Calculated properties

Calculations on BaPbCr2O8 (C2/m) with DFT (r2SCAN) yield a main component V_zz of the EFG tensor at Ba of -19.7 ×10²¹ V/m², a Ba-site field-gradient asymmetry parameter of 0.16, an absolute value of eQV_zz/h at the barium nucleus of 113 MHz, a highest NQR transition frequency for Ba of 56.5 MHz, a main component V_zz of the EFG tensor at Pb of -19.6 ×10²¹ V/m² and a Pb-site field-gradient asymmetry parameter of 0.04.
Calculations on mobile electrons in Li₂Si (R3̄m, No. 166) with r2SCAN + spin-orbit coupling (remark: The undoped crystal's own electrons and holes change the coefficient by 10 μV/K or more up to 10²¹ per cm³ at 300 K, up to 10²¹ at 600 K and up to 10²¹ at 900 K, and the second set's often at heavier doping and lower temperature too. Those values hang on the overlap, and on giving electrons and holes the same relaxation time. r2SCAN can close a real gap. HSE06 gives these bands no gap) yield a Seebeck coefficient α for a doping density of 1e+18/cm³ at 300 K of -3 μV K⁻¹, a Seebeck coefficient α for a doping density of 1e+19/cm³ at 300 K of -3 μV K⁻¹, a Seebeck coefficient α for a doping density of 1e+20/cm³ at 300 K of -3 μV K⁻¹ and a Seebeck coefficient α for a doping density of 1e+21/cm³ at 300 K of -2 μV K⁻¹.
With DFT (r2SCAN), we obtain for zinc blende MgS a shear elastic modulus of 21 GPa and a Young's modulus E of 57 GPa.
With r2SCAN+U, we obtain for EuMnO3 (Pnma) a formation energy of -2.7 eV atom⁻¹.
With HSEsol, we obtain for GeSi6C (R3m) (+0.8% uniaxial strain along [1-100]) a volume of 18 A^3/atom.
Calculations on Nd2BiO2 (I4/mmm) with DFT (r2SCAN) yield a bulk modulus K of 69 GPa.
Calculations on mobile electrons in ordered W₀.₅Mo₀.₅Se₁.₅S₀.₅ (P6̄m2, No. 187) with HSE06 + spin-orbit coupling yield a Seebeck coefficient α for a doping density of 1e+18/cm³ at 600 K of -489 μV K⁻¹, a Seebeck coefficient α for a doping density of 1e+19/cm³ at 600 K of -292 μV K⁻¹ and a Seebeck coefficient α for a doping density of 1e+20/cm³ at 600 K of -105 μV K⁻¹.
Calculations on In₆Se₇ (P2₁/m, No. 11) with HSE06 + spin-orbit coupling yield an intrinsic Seebeck coefficient at 300 K with DOS scattering of -172 μV K⁻¹, an intrinsic Seebeck coefficient at 600 K with DOS scattering of -110 μV K⁻¹ and an intrinsic Seebeck coefficient at 900 K with DOS scattering of -75 μV K⁻¹.
Calculations on Rb₂LiPS₄ (Fddd, No. 70) with r2SCAN+rVV10 yield a first-neighbor distance r(P–S) of 2.05 Å, a first-neighbor distance r(Li–S) of 2.36 Å and a first-neighbor distance r(Rb–S) of 3.34 Å.
Calculations on K2NaInAs2 (Ibam) with HSE06 + spin-orbit coupling yield an intrinsic σ/τ along the a axis at 900 K of 0.0016 ×10¹⁸ per Ω m s, an undoped conductivity σ along lattice vector b divided by scattering time τ at 900 K of 0.0014 ×10¹⁸ per Ω m s and a conductivity-to-relaxation-time ratio (undoped, c direction, 900 K) of 0.0017 ×10¹⁸ per Ω m s.
With HSE06 with spin-orbit coupling, we obtain for BaPt (P6₃/mmc, No. 194) a SOC-included electronic gap at the HSE06 level of 0.00 eV, a signed inversion gap at the HSE06 level (positive if normal, negative if inverted) of -1.14 eV and a topological bandgap E_g,topo (HSE06) of 0.00 eV.
Experimentally, unstrained TeO2 (alpha-TeO2 (paratellurite), P41212) has a smallest direct gap of 3.79 eV (powder, diffuse reflectance spectroscopy). With hybrid DFT (HSE06), we obtain for alpha-TeO2 (P41212) (+1% uniaxial strain along [001]) a calculated minimum direct energy gap of 4.218 eV.